DFT results

Q: What does r2SCAN give for thallium(I) hexafluoroantimonate (space group R3̄, no. 148)?
A: The formation energy is -2.47 eV atom⁻¹.

Q: What does r2SCAN give for CuTi₃C (space group Cmcm, no. 63)?
A: The formation energy is -0.50 eV atom⁻¹.

Q: What does r2SCAN give for Ta₁₁HfC₆ (space group P31m, no. 157)?
A: The formation energy is -0.70 eV atom⁻¹.

Q: What does rVV10 give for SrMgAuGa (space group R3m)?
A: The formation energy is -0.42 eV atom⁻¹.

Task: estimate the r2SCAN result for Nb2CoRh5 (space group I4/mmm).
Answer: formation energy -0.46 eV atom⁻¹

Task: estimate the r2SCAN result for Zn₂Hg₂CdSe₅ (space group R3m, no. 160).
Answer: formation energy -0.56 eV atom⁻¹

Task: estimate the r2SCAN result for Ni₄La₂LiSi₃ (space group P4̄m2, no. 115).
Answer: formation energy -0.64 eV atom⁻¹

Measurements on AgMg (Pm-3m) find a formation enthalpy of -36.9 kJ/mol, or -0.191 eV per atom (at 273 K, by solution calorimetry).
Task: estimate the OFR2 result for B2 AgMg (space group Pm3̄m, no. 221).
Answer: formation energy -0.21 eV atom⁻¹

Task: estimate the r2SCAN+rVV10 result for GaPtHfLi (space group F4̄3m, no. 216).
Answer: formation energy -0.91 eV atom⁻¹

Q: What does r2SCAN+rVV10 give for FrLiCdSe2 (space group I-4m2)?
A: The formation energy is -1.23 eV atom⁻¹.

Q: What does rev-vdW-DF2 give for V₂CAs MAX phase?
A: The formation energy is -0.59 eV atom⁻¹.

Task: estimate the r2SCAN result for Fe₈MnZn₃S₁₆ (space group P4̄2₁c, no. 114).
Answer: formation energy -0.63 eV atom⁻¹

Q: What does r2SCAN give for Li2In3Sn3 (space group I-4m2)?
A: The formation energy is -0.21 eV atom⁻¹.

Q: What does r2SCAN give for Ni₉HfMg₂ (space group R3̄m, no. 166)?
A: The formation energy is -0.22 eV atom⁻¹.

Q: What does LDA give for double perovskite WCaSr₂O₆ (space group P2₁/c, no. 14)?
A: The formation energy is -3.17 eV atom⁻¹.

Q: What does r2SCAN+rVV10 give for C12H12Cl2N2Zn (space group P21/m)?
A: The formation energy is -0.21 eV atom⁻¹.

Q: What does r2SCAN give for Rh₅MoV₄ (space group P4/mmm, no. 123)?
A: The formation energy is -0.36 eV atom⁻¹.

Q: What does PBEsol give for MnVCo6Ga4 (space group C2/m)?
A: The formation energy is -0.28 eV atom⁻¹.

Task: estimate the r2SCAN result for BaAu (space group Fm-3m).
Answer: formation energy -0.76 eV atom⁻¹

Task: estimate the PET-OMat-S (machine-learned potential) result for Pd₈YLa₃Cd₄ (space group R3̄m, no. 166).
Answer: formation energy -0.69 eV atom⁻¹

Task: estimate the r2SCAN result for BaHfSb2 (space group R-3m).
Answer: formation energy -0.93 eV atom⁻¹

Task: estimate the HSE06 result for AlInZrHf (space group P4mm, no. 99).
Answer: formation energy -0.40 eV atom⁻¹

Task: estimate the r2SCAN result for GaAu₆Mg₅ (space group Immm, no. 71).
Answer: formation energy -0.55 eV atom⁻¹

Task: estimate the r2SCAN result for Nb₅N₆ (space group P6₃/mcm, no. 193).
Answer: formation energy -1.28 eV atom⁻¹